DFT results

crystal; space group; system; functional; result; experiment
ScNbRu4; F-43m; -; hybrid DFT (HSE06); bulk modulus 251 GPa; -
Sr3V(BO3)3; R-3; -; r2SCAN + SOC; spin magnetisation 0.12 T; -
orthorhombic thorium silicide (ThSi); #62; -; B3LYP; volume 25.5 Å³ per atom; volume = 24.08 Å³/atom (diffraction)
rhombohedral manganese hafnium selenide (MnHf₃Se₈); #166; -; r2SCAN+rVV10; "resistivity times mean free path along worst axis 214 ×10⁻¹⁶ Ω m²; spin polarisation of current 60 %"; -
triclinic calcium indium niobium oxide (Ca₁₀InNb₅O₂₄); #1; -; DFT (r2SCAN); formation energy -3.15 eV per atom; -
half-Heusler HfIrSb; -; -; DFT (r2SCAN); computed least direct gap with spin-orbit coupling 1.17 eV; -
K₃P (10-10) (P6₃/mmc) with a BiGaO₃ (010) (Pcca) overlayer; -; -; r2SCAN+rVV10; "work of separation 1.16 J/m²; shortest distance across 2.54 Å; interface dipole 0.60 eV"; -
triclinic calcium lanthanum iridium oxide (CaLa₂IrO₆); #2; -; DFT (r2SCAN); computed least direct gap 0.53 eV; -
orthorhombic calcium gold silicide (CaAu₄Si₂); #65; -; DFT (r2SCAN); "density 11.29 g/cm³; energy above competing phases -9 meV/atom; cohesive energy 4.00 eV/atom; states at Fermi level 0.37 per eV per atom"; -
rhombohedral YSc(BO₃)₂; #148; gap: HSE06; the Bethe-Salpeter equation (on r2SCAN's bands, from HSE06's gap); photon energy of the first bright exciton (counted from HSE06's gap) 5.41 eV; -
monoclinic potassium plutonium hafnium telluride (K₂Pu₂HfTe₆); #12; -; r2SCAN+rVV10; "energy above hull 36 meV/atom; cohesive energy 4.11 eV/atom; density 6.11 g/cm³; formation energy with spin-orbit coupling -1.269 eV/atom"; -
monoclinic silver scandium oxide (Ag₂ScO₄); #15; -; DFT (r2SCAN); electron effective mass 2.00 electron masses; -